Compound  Symmetry  Case  lab value  Method  Remark  Average electron effective mass [m₀]
ceria (CeO2)  Fm-3m  +1.5% biaxial strain in the (001) plane, other dimensions held  -  GGA-PBEsol  doubtful  3.33
magnesium cadmium zinc oxide (MgCdZnO3)  P3m1, no. 156  -3% biaxial (0001) strain at constant perpendicular cell length  -  GGA-PBEsol  -  0.22
BiSBr  Pnma, no. 62  -  -  r²SCAN  -  0.51
KCaF3  Pm-3m  -  -  GGA-PBEsol  -  0.56
sodium indium oxide (NaInO2)  R-3m, no. 166  -  -  GGA-PBEsol  -  0.27
ferroelectric LiNbO3  -  -  -  LAK  -  1.31
MgCd2S3  I-4m2  -  -  GGA-PBEsol  -  0.17
fluorite-type MgF2  -  uniaxially strained by -3% along [110], zero transverse strain  -  GGA-PBE  -  0.50
zinc-blende CuCl  -  -  electron mass 0.42 m_e (zinc blende)  GGA-PBEsol  -  0.20
β-cristobalite SiO2  I-42d, no. 122  ε_[001] = -2%, uniaxial  SiO2 (amorphous): electron mass 0.5 m_e (film, tunnelling effective mass, thermally grown thin oxide, Fowler-Nordheim tunnelling)  GGA-PBEsol  -  0.55
MgZnO2  P-6m2  -1% biaxial strain in the (0001) plane  -  r2SCAN+D3(BJ)  -  0.28
CsSnP  P4/nmm  -  -  r2SCAN+D3(BJ)  -  1.15
cubic AlP  -  biaxially strained by +3% in the (001) plane  -  TPSS  doubtful: the result may have an error that comes from the set-up or the analysis  0.36
Al3P2Sb  I-4m2, no. 119  biaxially strained by +0.8% in the (001) plane  -  RPBE  -  0.36
zinc-blende CdSe  F-43m, no. 216  -  CdSe (F-43m): electron mass 0.119 m_e (film, doped, 10.5 nm, 4.2 K, cyclotron resonance)  PBEsol+D3(BJ)  -  0.05
cubic perovskite CsHgF3  -  at 5 GPa  -  GGA-PBEsol  -  0.32
titanium oxide (TiO2)  P42/nmc, no. 137  -  TiO2 (anatase, I41/amd): electron mass 1 m_e (smallest effective mass, slightly oxygen-deficient)  r2SCAN+rVV10  -  0.86
ordered SnPtS3.5Se0.5  Cm, no. 8  ε_[100] = -3%, uniaxial  -  PBE+D3(BJ)  -  0.41
ordered Mg0.75Zn0.25O  Pm-3m, no. 221  biaxially strained by -1% in the (001) plane  -  LDA (VWN)  -  0.28
magnesium cadmium selenide (MgCd2Se3)  I-4m2, no. 119  -  -  DFT-LDA  -  0.10
wurtzite BN  -  -  -  WC  -  0.41
ordered Hf0.25Ti0.75O2  Cmmm, no. 65  +3% biaxial (100) strain at constant perpendicular cell length  -  GGA-PBEsol  -  1.08
Li-Ba-Bi compound LiBaBi  P63/mmc, no. 194  -  -  DFT-LDA  -  0.30
PbMgSeTe  R3m, no. 160  -  -  GGA-PBEsol  -  0.22